MgGeTeO6 (P-31c) by DFT-HSE06 => calculated Eg (direct) 4.85 eV, bandgap calculated with spin–orbit coupling (SOC) 4.77 eV
LiAlP2Se6 (P312) by rev-vdW-DF2 => volume 23 Å³ per atom
Tb2Ir2CuSi (C2/m) by the learned potential PET-OMat, at its own relaxed structure and not DFT's => MLIP-relaxed volume 17.27 Å³ per atom, MLIP formation energy (MLIP-relaxed structures) -0.752 eV per atom, ML-potential decomposition energy (negative if stable, all structures relaxed with the same potential) 74 meV atom⁻¹
B2AsSb (P-4m2) by HSE06@PBE => calculated direct band gap 1.449 eV
L12 hafnium trialuminide by MACE-MPA-0 (machine-learned potential) => E_form -0.4 eV per atom [experiment: HfAl3 (I4/mmm): formation enthalpy -148 kJ/mol (powder, 300 K, high-temperature direct drop calorimetry)]
silver by TPSS (remark: doubtful: the k-mesh, or the interpolation on it, may be too coarse) => DOS within ~0.4 eV of EF 0.303 states/eV per atom
ScInN2 (I-42d) by PET-OMat-S (machine-learned potential) => lowest optical-branch frequency at the BZ center (negative for an imaginary mode) 131.5 cm^-1, average lattice thermal conductivity at 300 K 33.34 W/m-K, lattice thermal conductivity perpendicular to the c axis at 300 K 32.71 W/m-K, κL along the c axis at 300 K 34.61 W/m-K, Tr(κL)/3 at 300 K with zero isotopic mass variance 33.46 W/m-K
MgSn(BO3)2 (R-3) by DFT-r2SCAN => E_form -2.5 eV per atom
SnSi2C3 (P3m1), on the lattice of GeSi2C3 by rVV10 => calculated direct band gap 2.563 eV
Y2HfO5 (C2/c) by DFT-HSE06 => total magnetic moment per atom 0.0 μ_B/atom
Cs3AgGe4 (Pmmn) by r2SCAN+rVV10 => calculated Eg (direct) 1.44 eV
BaCa3Se4 (P63/mmc) by DFT-PBE => mass density 4.15 g cm⁻³, ΔE vs. competing phases 34 meV atom⁻¹, E_coh 4.27 eV per atom